Compound  Space group  System  Theory  Remark  Result  lab value
Cu6Se2S  C2/m  -  r²SCAN  -  Re(ε) at 633 nm 12; imaginary permittivity ε″ at 633 nm 11  -
anatase TiO2  I4_1/amd  biaxial ε_∥ = -1%, (001) plane  PET-OMat-S (machine-learned potential)  -  elastic strain energy 2.050 meV atom⁻¹; average in-plane stress (tensile positive) -2.721 GPa  -
NbMo2Tc3  P-3m1  (20-21) surface  r2SCAN+rVV10  -  E_surf 3.28 J/m²  -
Pt8Cu2Ga  C2/m  -  r²SCAN  -  optical reflectivity R at 450 nm 63 %; optical reflectivity R at 550 nm 69 %; optical reflectivity R at 633 nm 70 %; optical reflectivity R at 650 nm 71 %  -
MnFeIr  Imm2  -  r²SCAN  -  net magnetic moment μ 0.11 μB/atom  -
Mg2Al2Se5  P-3m1  Se_i  r2SCAN+rVV10 with HSE06 band edges  -  ZPL position for electron capture by a center of charge +1 1.31 eV; structural relaxation energy after a defect of charge +1 captures an electron 0.40 eV; mean phonon energy E_ph for capture of an electron by the +1 charge state 38 meV; classical electron capture barrier ΔE_b (initial charge +1) 0.51 eV; PL band maximum ħω_max for radiative capture of a CBM electron in charge state +1 0.91 eV; emission FWHM at room temperature for electron capture in charge state +1 0.37 eV  -
La2Ag4InGa3  P-4m2  -  r²SCAN  -  unscreened plasma frequency 4.85 eV; root-mean-square Fermi velocity 5.70 ×10⁵ m/s; product of resistivity and mean free path 13.2 ×10⁻¹⁶ Ω m²; smallest intraband plasma frequency 4.29 eV; largest intraband plasma frequency 5.10 eV; electrical resistivity times electron mean free path (ρ·λ) for transport along the best axis 11.8 ×10⁻¹⁶ Ω m²  -
Pu3Ge  P4mm  -  rev-vdW-DF2  -  mean density of states in a window of roughly ±0.4 eV centred on E_F 2.880 states/eV per atom; largest atomic spin magnetic moment 4.875 Bohr magnetons  -
CdGa4Sb4Se  R3m  -  HSE06  -  calculated electronic band gap 0.80 eV  -
C3H11Br3InNSi  P2_1/c  -  r2SCAN+rVV10  -  NN N–H separation 1.03 Å; NN H–C separation 1.09 Å; NN N–Si separation 1.83 Å; NN N–In separation 2.19 Å; NN In–Br separation 2.50 Å  -
L12 TiPt3  Pm-3m  (110)-oriented surface, outermost layer a half-occupied layer of TiPt, subsurface 2 Pt  r²SCAN  -  work function φ 4.74 eV  TiPt3 (Pm-3m): work function 5.02 eV (single crystal, (111) face, ultraviolet photoelectron spectroscopy)
HfZrCTe  P-3m1  -  r²SCAN  -  occupation n_5d per Hf atom 3.0; occupation n_4d per Zr atom 3.0; occupation n_2p per C atom 3.3; mean energy of the filled carbon 2p states measured from the Fermi level -3.63 eV; occupation n_5s per Te atom 1.6; mean energy of the filled tellurium 5s states measured from the Fermi level -12.66 eV  -
a-Ti30.6Pb4.2O65.3  -  -  r2SCAN+rVV10  a learned potential made the glass; this method failed its lab check; its conductivities tend to be low  Allen-Feldman thermal conductivity at 100 K 0.451 W/(m K); Allen-Feldman thermal conductivity at 150 K 0.667 W/(m K); Allen-Feldman thermal conductivity at 200 K 0.824 W/(m K); Allen-Feldman thermal conductivity at 250 K 0.937 W/(m K); Allen-Feldman thermal conductivity at 400 K 1.12 W/(m K); Allen-Feldman thermal conductivity at 500 K 1.18 W/(m K)  -
PaFeH6  R-3m  -  r²SCAN  -  NN Fe–H separation 1.55 Å; NN Pa–H separation 2.38 Å  -
CoSCl  C2/m  -  r2SCAN+rVV10  -  hull distance 71 meV atom⁻¹; cohesive energy 3.84 eV atom⁻¹; mass density 4.00 g/cm^3  -
ordered Hg0.25Zn0.75Se  Pmn2_1  -  r2SCAN+rVV10  -  rms vibrational amplitude of mercury along a single axis at T = 298 K 0.152 Å; rms vibrational amplitude of zinc along a single axis at T = 298 K 0.121 Å; rms vibrational amplitude of selenium along a single axis at T = 298 K 0.108 Å  -
ScAgAl  P-6m2  Ag 3d, reference: silver, in space group 225  r²SCAN  -  binding energy with respect to E_F 368.85 eV; core-level binding energy shift 0.55 eV; initial-state contribution to the core-level shift 0.77 eV; BE shift due to core-hole screening -0.23 eV  -
w-AlN  -  (Sc_Al + Si_Al) complex  HSE06  shallow levels aren't counted  highest stable charge state 1 e; lowest stable charge state q_min -1 e  -
Mo2IrNi  Pmm2  -  optB86b-vdW  -  mean atomic volume 14.0 Å³ per atom  -
YRhGe  Pnma  -  r²SCAN  -  RMS Fermi velocity v_F,rms 4.14 10⁵ m/s  -
Cr2NiIr  P4/mmm  -  r2SCAN+SOC  -  MAE/V -6.58 MJ/m³; MCA energy -1.0 meV per magnetic atom  -
KGeP  P3m1  -  LDA (VWN)  -  hole eff. mass (directional harmonic avg.) 0.297 mₑ  -
ThO2  Fm-3m  -  GGA-PBE  -  calculated electronic band gap 4.47 eV  band gap 5.75 eV
α-SrCN2  -  (100)-oriented surface, outermost layer N, subsurface C, from the bulk band edges  r²SCAN  -  conduction band minimum below the vacuum level 0.98 eV  -